| crystal | symmetry | case | method | volume [Å³/atom] | observed |
|---|---|---|---|---|---|
| Ir3Li6Sr | P-62m | - | r2SCAN | 20.0 | - |
| MgNaSb | Pnma | - | HSE06 | 26.3 | MgNaSb (P4/nmm): volume = 27.57 Å³/atom (diffraction) |
| CHf2P | P-3m1 | - | PBEsol | 14.8 | - |
| AuCd-type MoPt | - | (010) biaxial strain, ε = +0.75% | r2SCAN | 15.3 | - |
| half-Heusler AsLiZn | - | (001) biaxial strain, ε = -3% | LDA | 15.7 | - |
| N5Ni2Th2Y | Immm | - | r2SCAN | 13.2 | - |
| InTi4N3 | P63/mmc | - | r2SCAN | 11.8 | - |
| MnO | P21/c | - | r2SCAN | 12.4 | MnO (Fm-3m): volume = 10.98 Å³/atom (diffraction) |
| half-Heusler PtSbSc | - | - | LDA | 20.4 | - |
| AuBa2P | Fd-3m | - | r2SCAN | 36.8 | - |
| MgZrRhTl | F-43m | - | r2SCAN+rVV10 | 18.1 | - |
| hexagonal diamond (C) | - | - | PBE | 5.7 | volume = 5.66 Å³/atom (diffraction) |
| InTeTh | P4/nmm | - | r2SCAN+rVV10 | 29.4 | - |
| hcp Cd | P63/mmc | at a pressure of 1 GPa | LDA | 20.0 | Cd (P63/mmc) at ambient pressure: volume = 21.59 Å³/atom (diffraction) |
| purple plague (AuAl2) | Fm-3m | +2% biaxial strain in the (001) plane | PBEsol | 18.3 | unstrained AuAl2 (Fm-3m): volume = 18.00 Å³/atom (diffraction) |
| Al2AsP | P3m1 | 4 + 4 superlattice | MACE-MPA-0 (machine-learned potential) | 22.1 | - |
| KLiS | P4/nmm | - | WC | 21.2 | - |
| Ir3PZr5 | P63/mcm | - | r2SCAN | 18.5 | - |
| Ag3Ti | P4/mmm | - | MACE-MPA-0 (machine-learned potential) | 17.7 | - |
| FeRhSb | F-43m | - | PBE | 18.6 | - |
| KLiO4S | P63 | - | r2SCAN0 | 13.8 | volume = 14.12 Å³/atom (diffraction) |
| hcp Ag | P63/mmc | initially HCP | PBEsol | 16.7 | volume = 17.81 Å³/atom (diffraction) |
| La3Th4Pt3 | P63mc | - | r2SCAN | 29.2 | - |
| AuIn2 | Fm-3m | (001) biaxial strain, ε = -1% | PBEsol | 23.1 | unstrained AuIn2 (Fm-3m): volume = 22.91 Å³/atom (diffraction) |